formula; symmetry; lab value; method; remark; E_form [eV/atom]
K3Te2Tl; Ibam; -; r²SCAN+rVV10; -; -0.96
marcasite-type ruthenium diantimonide; -; formation enthalpy -50.4 kJ/mol (by direct synthesis calorimetry); r²SCAN, corrected for spin-orbit coupling; -; -0.28
GeNbNi; Pnma; -; r²SCAN; -; -0.53
BiCa2IrO6; R-3; -; GGA-PBEsol; -; -1.80
InSn2Br5; I4/mcm; -; r²SCAN+rVV10; -; -0.81
Mg4HgTe5; R-3m; -; BLYP; doubtful: it includes the strain energy of another functional's geometry; -0.67
As2MgZn2; P-3m1; -; r²SCAN; -; -0.43
AlGa2Ti9; P4/mmm; -; r²SCAN; -; -0.31
Lu6Te2S; P21/c; -; r²SCAN; -; -1.00
fluorite-type Ga2Pt; -; -; r²SCAN; -; -0.63
Ag8Fe; I4/mmm; -; r²SCAN; -; 0.15
Al2CuLiO4; I-4; -; r²SCAN; -; -2.53